Mo$_{2}$PtNi [Pmmm, no. 47]
functional: PET-OMAD-S (machine-learned potential)
lowest optical phonon at the zone centre (negative if imaginary): 109.2 cm⁻¹
mean linear thermal expansion coefficient at 300 K: 8.748 10⁻⁶/K
mean Grüneisen parameter at 300 K: 2.450
heat capacity at constant pressure at 300 K: 96.28 J/(mol K)
entropy at 298.15 K: 131.04 J/(mol K)

CaPtO$_{3}$ [Cmcm, no. 63]
functional: PBEsol
lowest optical phonon at the zone centre (negative if imaginary): 103.7 cm⁻¹
mean linear thermal expansion coefficient at 300 K: 7.514 10⁻⁶/K
mean Grüneisen parameter at 300 K: 1.336
heat capacity at constant pressure at 300 K: 95.60 J/(mol K)
entropy at 298.15 K: 90.90 J/(mol K)
expt.: Grüneisen parameter = 1.16 (291 K, expansion and compression by neutron powder diffraction)